compound	space group	case	experimental value	theory	remark	result
Ir2RhCo4Ni	P4/mmm, tetragonal	neutral iridium vacancy (next to 8 Co and 4 Rh), supercell size: 32 atoms	-	r2SCAN	-	mean density of states in a window of roughly ±0.4 eV centred on EF 0.936 states/eV per atom; electron spin polarization in an energy window around EF -50.53 %; net spin magnetisation per cell 45.48 μB; maximum atom-resolved spin moment 2.189 μB
Au2CuAlTe4	Aem2	at 1.5 GPa	-	rMS-RPBEl	-	mean density of states in a window of roughly ±0.4 eV centred on EF 0.506 states/eV per atom
Sr3Cu4As4	P-3m1, trigonal	lanthanum-for-strontium substitution (site 2 of 2), substitution level 1/9	-	HSE06	-	mean density of states in a window of roughly ±0.4 eV centred on EF 0.295 states/eV per atom
Sc2Mn2CSi2	I4/mmm, tetragonal	-	-	r2SCAN	doubtful	mean density of states in a window of roughly ±0.4 eV centred on EF 0.661 states/eV per atom
CsCl-type ZrRu	-	-	-	PBEsol	-	mean density of states in a window of roughly ±0.4 eV centred on EF 0.378 states/eV per atom; maximum phonon frequency at Γ (simulation cell) 228.2 1/cm
Os2Ni9As	P4/mmm, tetragonal	-	-	MGGAC	-	mean density of states in a window of roughly ±0.4 eV centred on EF 1.371 states/eV per atom
Zr2Rh2Au	P4/mbm, tetragonal	titanium-for-zirconium substitution, substitution level 1/12	-	PBEsol	-	mean density of states in a window of roughly ±0.4 eV centred on EF 0.693 states/eV per atom
La6Al2CO	Fm-3m, cubic	-	-	WC	-	mean density of states in a window of roughly ±0.4 eV centred on EF 0.634 states/eV per atom
FeCuSi	Cmcm, orthorhombic	at 4 GPa	-	r2SCAN	-	mean density of states in a window of roughly ±0.4 eV centred on EF 0.412 states/eV per atom; maximum atom-resolved spin moment 2.341 μB
Ni2Ge3Si	Aem2, orthorhombic	at 4.5 GPa	-	r2SCAN	-	mean density of states in a window of roughly ±0.4 eV centred on EF 0.328 states/eV per atom
Sc4IrPt2Zn	R-3m, rhombohedral	-	-	PBEsol	-	mean density of states in a window of roughly ±0.4 eV centred on EF 0.594 states/eV per atom
Pd3AgCu2	P4/mmm, tetragonal	neutral copper-on-palladium antisite defect (8-fold site), supercell size: 24 atoms	-	r2SCAN	-	mean density of states in a window of roughly ±0.4 eV centred on EF 0.653 states/eV per atom
Ag2ZnSe4	I41/a, tetragonal	lattice fixed to that of Ag2CdSe4	-	HSE06	-	mean density of states in a window of roughly ±0.4 eV centred on EF 0.219 states/eV per atom
WMnFeGa	P4222, tetragonal	at 5 GPa	-	r2SCAN	-	mean density of states in a window of roughly ±0.4 eV centred on EF 0.400 states/eV per atom
ZrCuGe	I4/mmm	-	-	PBEsol	-	mean density of states in a window of roughly ±0.4 eV centred on EF 0.339 states/eV per atom
LaRh6Ge3As	P-6m2, hexagonal	bismuth-for-germanium substitution, substitution level 1/9	-	SCAN+rVV10	-	mean density of states in a window of roughly ±0.4 eV centred on EF 0.396 states/eV per atom
Sr2IrN2	I4/mmm, tetragonal	neutral iridium vacancy, supercell size: 25 atoms	-	r2SCAN	-	mean density of states in a window of roughly ±0.4 eV centred on EF 0.454 states/eV per atom
WCr4	I4/m, tetragonal	neutral tungsten-on-chromium antisite defect, supercell size: 25 atoms	-	LDA	-	mean density of states in a window of roughly ±0.4 eV centred on EF 0.804 states/eV per atom
TiCoSi	P31m	Rh substituting for Ti, 1 in 9	-	PBEsol	-	mean density of states in a window of roughly ±0.4 eV centred on EF 0.715 states/eV per atom
Ga3Al3N5As	P3m1	-	-	HSE06	-	mean density of states in a window of roughly ±0.4 eV centred on EF 0.067 states/eV per atom
Ti3MoCuNi	I4/mmm	-	-	r2SCAN	-	mean density of states in a window of roughly ±0.4 eV centred on EF 1.045 states/eV per atom
IrB	P63/mmc, hexagonal	aluminum-for-boron substitution, substitution level 1/16	-	PBEsol	-	mean density of states in a window of roughly ±0.4 eV centred on EF 0.164 states/eV per atom
Zr2CoS4	Cm, monoclinic	-	-	OFR2	-	mean density of states in a window of roughly ±0.4 eV centred on EF 0.337 states/eV per atom; electron spin polarization in an energy window around EF -70.71 %; maximum atom-resolved spin moment 1.060 μB
Sr2LaMn2O7	I4/mmm, tetragonal	neutral oxygen vacancy (site 2 of 3), supercell size: 48 atoms	-	r²SCAN+rVV10	-	mean density of states in a window of roughly ±0.4 eV centred on EF 0.105 states/eV per atom; electron spin polarization in an energy window around EF 81.42 %; net spin magnetisation per cell 30 μB; maximum atom-resolved spin moment 3.401 μB
Sc4InBiN2	P-6m2	-	-	HSE06	-	mean density of states in a window of roughly ±0.4 eV centred on EF 0.405 states/eV per atom
LaIr2GeSi	I4mm	neutral Ge vacancy, 25-atom cell	-	r2SCAN	-	mean density of states in a window of roughly ±0.4 eV centred on EF 0.411 states/eV per atom
Hf6RhSn2	P-62m	neutral Hf-on-Sn antisite, 27-atom cell	-	PBEsol	-	mean density of states in a window of roughly ±0.4 eV centred on EF 0.842 states/eV per atom
W2Ga	Fmmm, orthorhombic	-	-	PBEsol	doubtful: the average over energy may be far from the value at the Fermi level itself, and can even change the other way	mean density of states in a window of roughly ±0.4 eV centred on EF 0.659 states/eV per atom
Na2Fe2OSe2	I4/mmm, tetragonal	-	ordered moment = 3 μB (powder, for Fe, 57Fe Mössbauer hyperfine field extrapolated to 0 K)	r2SCAN	-	mean density of states in a window of roughly ±0.4 eV centred on EF 0.298 states/eV per atom; electron spin polarization in an energy window around EF -78.99 %; maximum atom-resolved spin moment 3.511 μB
Ca2HfPt7P3	I-4m2	neutral Hf-on-Ca antisite, 26-atom cell	-	PBEsol	-	mean density of states in a window of roughly ±0.4 eV centred on EF 0.380 states/eV per atom
Mg2Co10As3P	C2, monoclinic	-	-	HSE06	doubtful: it relaxed to a cell whose proportions differ from the given one's by over 8%	mean density of states in a window of roughly ±0.4 eV centred on EF 0.183 states/eV per atom; electron spin polarization in an energy window around EF 27.24 %; maximum atom-resolved spin moment 2.211 μB
Pd3O8	R-3, rhombohedral	lattice fixed to that of Ni3O8	-	PBEsol+SOC	-	mean density of states in a window of roughly ±0.4 eV centred on EF 0.503 states/eV per atom